Simulation summary

Within DFT-r2SCAN, Cs$_2$Pd$_3$(P$_2$O$_7$)$_2$ (#36) is found to have an electron mass (along a) of 7.7 m_e and an electron mass (along c) of 8.1 m_e. Within DFT-HSE06, lithium hydride (#160) (biaxial ε$_∥$ = -1.5%, (0001) plane) is found to have a calculated band gap of 4.18 eV. Within r²SCAN shifted to the HSE06 gap, K$_3$Zr(SO$_4$)F$_5$·H$_2$O (#14) is found to have a refractive index at 589 nm (at 16° from c) of 1.49, a refractive index at 589 nm (at 53° from a) of 1.50 and a refractive index at 589 nm (along b) of 1.52. Within r²SCAN+rVV10 with HSE06 band edges, the TaN(10$\bar{1}$0) (P$\bar{6}$m2)/InSb(100) interface (remark: this method failed a lab check: a barrier's change between two metals on one substrate) is found to have an electron barrier of -0.35 eV and a hole barrier of 0.43 eV. Within r²SCAN+rVV10, Sr$_2$SnSbAs (#11) (600 K) is found to have a lattice thermal conductivity within one 100 nm grain (a) of 0.58 W/(m K), a lattice thermal conductivity within one 100 nm grain (b) of 1.1 W/(m K) and a lattice thermal conductivity within one 100 nm grain (c) of 0.65 W/(m K). Within DFT-r2SCAN, TaNb$_5$Pt$_2$ (#115) is found to have a plasma frequency of 2.51 eV, a rms Fermi velocity of 1.86 ×10⁵ m/s, a resistivity times mean free path of 16.5 ×10⁻¹⁶ Ω m², a lowest plasma frequency of 2.48 eV, a highest plasma frequency of 2.53 eV and a resistivity times mean free path along best axis of 16.3 ×10⁻¹⁶ Ω m². Within DFT-r2SCAN, rock-salt sodium fluoride is found to have a rms displacement along one axis at 0 K (Na) of 0.061 Å and a rms displacement along one axis at 0 K (F) of 0.064 Å. Mn7AuN2 (P4/mmm) was studied in DFT-r2SCAN, where its bulk modulus equals 138 GPa. Within DFT-r2SCAN, Ag$_3$F$_4$ (#122) is found to have an elastic constant (C11) of 102 GPa, an elastic constant (C12) of 48.9 GPa, an elastic constant (C13) of 42.3 GPa, an elastic constant (C33) of 70.1 GPa, an elastic constant (C44) of 5.5 GPa and an elastic constant (C66) of 21.9 GPa. Zr$_6$MnCu (#139) was studied in DFT-r2SCAN, where its reflectance (450 nm) equals 55 %, its reflectance (550 nm) equals 57 %, its reflectance (633 nm) equals 63 % and its reflectance (650 nm) equals 64 %. A Na-site vacancy (V$_{\mathrm{Na}}$) in KNaLaNbO$_5$ (#129) was studied in DD-RSH-CAM, where its transition level above valence band (+3/+2) equals 2.09 eV and its transition level below conduction band (+3/+2) equals 4.67 eV. Within r²SCAN+rVV10, Ga(NH3)3F3 (P21/c) is found to have an electron mass (at 9° from a) of 0.51 m_e and an electron mass (across that direction) of 0.49 m_e. Rb2Ag2NpS4 (C2/m) was studied in r²SCAN+rVV10 shifted to the HSE06 gap, where its calculated onset above band gap equals 0.22 eV, its onset of direct absorption at 10 per μm equals 2.69 eV, its direct absorption at 589 nm equals 1.2 per μm and its efficiency of an ideal solar cell 0.5 μm thick by direct absorption equals 18.4 %. Experimentally, unstrained AlN (zincblende, F-43m) has a band gap of 5.4 eV (298 K). Within DFT-HSE06, cubic aluminum nitride (#216) (-1.5% strain applied along the [111] axis) is found to have a calculated band gap of 4.54 eV. Sr2SeS (P4/nmm) was studied in r²SCAN+rVV10, where its hole mass (in the ab plane) equals 0.60 m_e and its hole mass (along c) equals 3.0 m_e. Within DFT-r2SCAN, Sc$_4$CoBi (#15) is found to have an electrons per atom (filled shells, Bi 6p) of 4.1 and a band centre from the Fermi level (filled shells, Bi 6p) of -3.23 eV. Experimentally, ZnO2 (Pa-3) has a band gap of 4.6 eV (nanostructure, optical absorption). Cu substituting for Zn in ZnO2 (Pa-3) (1 in 16) was studied in r²SCAN+D4, where its calculated widest gap near the Fermi level equals 2.048 eV and its calculated gap between filled and empty levels equals 0.000 eV. Within DFT-r2SCAN, CrNi$_9$Sn$_2$ (#123) is found to have a sizes of spin moments (with spin-orbit coupling, Cr) of 2.32 μB and a net spin moment (with spin-orbit coupling) of 1.74 μB per formula unit. BaMgO$_2$ (#129) was studied in DFT-r2SCAN, where its percent change of axes for 1 percent of volume (a) equals 0.28 and its percent change of axes for 1 percent of volume (c) equals 0.44. Within r²SCAN+rVV10, C$_7$H$_8$CuIN$_2$O$_2$ (#2) is found to have a nearest neighbours (Cu–I) of 2.60 Å. An O-site vacancy (V$_{\mathrm{O}}$) in HfGe$_2$O$_6$ (#15) (at (0.13, 0.49, 0.95), Wyckoff 8f) was studied in DFT-HSE06 (remark: further charges may be stable), where its transition level above valence band (+2/0) equals 2.99 eV, its transition level below conduction band (+2/0) equals 2.98 eV, its transition level above valence band (0/-2) equals 5.06 eV and its transition level below conduction band (0/-2) equals 0.90 eV. Sr$_2$CoPdO$_4$ (#10) was studied in r²SCAN+U, where its density equals 6.08 g/cm³ and its energy above competing phases equals 59 meV/atom. Within DFT-r2SCAN, BaMgB2O5 (C2) is found to have a lowest optical phonon at the zone centre (negative if imaginary) of 112.6 cm⁻¹. Experiment gives BAs (F-43m) a smallest direct gap of 4.12 eV (zinc blende, 300 K, spectroscopic ellipsometry). Within DFT-HSE06, cubic BAs (F-43m) is found to have a calculated least direct gap of 4.11 eV.